Sr6Ag5 [Immm]
functional: DFT-r2SCAN
interband part of Im ε(ω) at a photon energy of 3 eV: 5.2
interband part of Im ε(ω) at a photon energy of 5 eV: 2.9

C18H30Ag6N4O18S2 [P-1, no. 2]
functional: r2SCAN+rVV10
valence-band hole effective mass at an angle of 20° to the reciprocal axis a*: 1.9 m₀
effective hole mass along a direction tilted 11° from the c axis: 4.1 m₀

Br6 Mg1 Tc1 [P-31m, no. 162]
functional: r2SCAN+rVV10
mean Tc spin magnetic moment including the spin polarization it induces: 3 μ_B

C1 Ga1 O1 Y1 [P63mc, no. 186]
functional: DFT-HSE06
lowest zone-center optical phonon frequency (negative if imaginary): 88.68 cm-1

B4 Mo3 Ti3(131) [Amm2, no. 38]
functional: DFT-r2SCAN
surface energy γ: 3.18 J/m^2

amorphous AlN, interstitial H
functional: DFT-HSE06
remark: this method failed its lab check in oxides; a learned potential made the glass
CTL standard deviation across sites, (+1/-1), relative to E_VBM: 0.26 eV

Al1 Nb5 Sb2 [I4/mcm, no. 140]
functional: DFT-r2SCAN
shear modulus G: 94.3 GPa
elastic modulus: 239 GPa
ν: 0.27
mass density: 8.30 g/cc
K: 171 GPa
universal anisotropy factor AU: 0.05

Ag1 Ni1 P1 [I4/mmm, no. 139]
functional: DFT-PBEsol
lowest zone-center optical phonon frequency (negative if imaginary): 64.83 cm-1

BaAl2O4 (barium monoaluminate) [P212121, no. 19]
functional: r2SCAN shifted to the HSE06 gap
lowest photon energy with direct absorption coefficient α_dir ≥ 1 μm⁻¹: 6.58 eV
computed E_onset − Eg: 0.84 eV
lowest photon energy with direct absorption coefficient α_dir ≥ 10 μm⁻¹: 7.18 eV
direct-transition absorption coefficient α(589 nm): 0.00 per μm
ideal solar conversion efficiency of a 0.5 micron thick PV cell without phonon-assisted absorption: 0.0 %

Co3 F5 O1 [P-1, no. 2]
functional: r2SCAN+U shifted to the HSE06 gap
refractive index (589 nm, 25° from c): 1.64
RI at 589 nm (vibration direction 54° from b): 1.79
n (λ = 589 nm, E at 53° to a): 2.39

K4 Ni1 Pd1 S4 [C2/m, no. 12]
functional: DFT-HSE06
shortest bond length from Pd to its first coordination sphere: 2.368 Å
longest Pd bond length in the first coordination shell: 2.368 Å

rutile (titania)
functional: AM05
median optical transition energy: 4.429 eV

Sr1 Te4 Y3 [I4/mmm, no. 139]
functional: r2SCAN+rVV10, from the Fermi surface
average plasma frequency: 4.38 eV

ZrSi2O6 [C2/c], (001) surface, 10.2 Å film
functional: r2SCAN+rVV10
E_vac − E_CBM: 2.63 eV

O4 Rh2 Sr1 [Fd-3m, no. 227]
functional: DFT-r2SCAN
heat of formation: -1.53 eV atom⁻¹

Ag2 Be1 Ge1 O4 [I-4, no. 82]
functional: strained cells' levels (r2SCAN, without spin-orbit coupling)
hole deformation potential: 3.0 eV

Mg2Cd3Te5 [R-3m]
functional: LDA (VWN)
computed energy band gap: 0.00 eV
measured: Cd0.6Mg0.4Te (alloy, F-43m): band gap 2.35 eV (film, 5 K)

Ga4 Ir1 La2 Ni3 [P-4m2, no. 115]
functional: DFT-r2SCAN
plasma energy: 3.95 eV
Fermi-surface rms average of vF: 4.10 ×10⁵ m/s
ρ·λ: 13.6 ×10⁻¹⁶ Ω m²
minimum plasma energy ħω_p: 2.68 eV
maximum Drude plasma frequency: 4.45 eV
resistivity scaling figure of merit ρλ for the best axis: 10.7 ×10⁻¹⁶ Ω m²

Au1 Hf5 [P4/mmm, no. 123]
functional: DFT-r2SCAN
remark: without LO-TO splitting
highest phonon wavenumber at q = 0 (without LO–TO splitting): 148 cm-1

Tl2Cr2GeTe6 [C2/m]
functional: r2SCAN+rVV10
average Bader volume of Tl: 29.6 Å^3
average Bader volume of Cr: 12.4 Å^3
average Bader volume of Ge: 18.0 Å^3
average Bader volume of Te: 36.7 Å^3

Co1 Rh1 Te4 [P21/c, no. 14]
functional: DFT-r2SCAN
Vzz(Co): -2.76 ×10²¹ V/m²
EFG asymmetry (Co): 0.66
modulus of the cobalt nuclear quadrupole coupling e²Qq/h: 28.0 MHz
highest nuclear quadrupole resonance frequency of cobalt: 5.72 MHz
Vzz(Rh): -4.17 ×10²¹ V/m²
EFG asymmetry (Rh): 0.35

Cu2 Eu1 F8 Li1 [I422, no. 97]
functional: DFT-HSE06
computed energy band gap: 4.16 eV

F1 Ge1 Sr1 [R-3m, no. 166]
functional: DFT-r2SCAN
cell volume per atom: 20.8 A^3/atom

Hf5 Sc1 [P-62m, no. 189]
functional: TM
average DOS within approximately ±0.2 eV of the Fermi level: 0.667 states/eV per atom